DFT results

Compound  Symmetry  System  Theory  Mean atomic volume [A^3/atom]  experimental value
AgCdPO4  I-4  -  optB88-vdW  15.9  -
LaBi7Ti6O24  P1  -  DFT-HSE06  12.9  -
Ti2Zn3Sn  Pmc21  -  DFT-r2SCAN  16.2  -
CO2  P42/mnm  at 3 GPa  HSE06+D3  12.3  CO2 (Pa-3) at ambient pressure: volume 14.82 Å³/atom (150 K, diffraction)
V12PtSi3  Pmmm  -  DFT-r2SCAN  13.0  -
LaCoPtSi2  P4/nmm  -  SevenNet-l3i5 (machine-learned potential)  17.2  -
cubic krypton  Fm-3m  -  HSE06+D3  55.9  -
cubic Zr4AlS8  F-43m  -  DFT-r2SCAN  21.7  -
monoclinic W2VCN2  C2  pressurized to 5 GPa  DFT-PBEsol  9.5  -
triclinic As4S3O  P1  ε_biax = -3% in the (001) plane  r2SCAN+D3(BJ)  21.5  -
Nb3W6TaMo2  Immm  -  HISS  16.2  -
cubic ordered Rb0.25Li0.75CdF3  Im-3  -  DFT-r2SCAN  13.5  -
C5Si3  Amm2  -  PET-OMAD-S (machine-learned potential)  9.7  -
tetragonal Sn4Ir3RhCa2  P-4m2  -  DFT-r2SCAN  21.4  -
YRh6In5  Cmmm  -  DFT-r2SCAN  16.9  -
Co4NiPt4Cu  Cm  -  EAM (force field)  12.4  -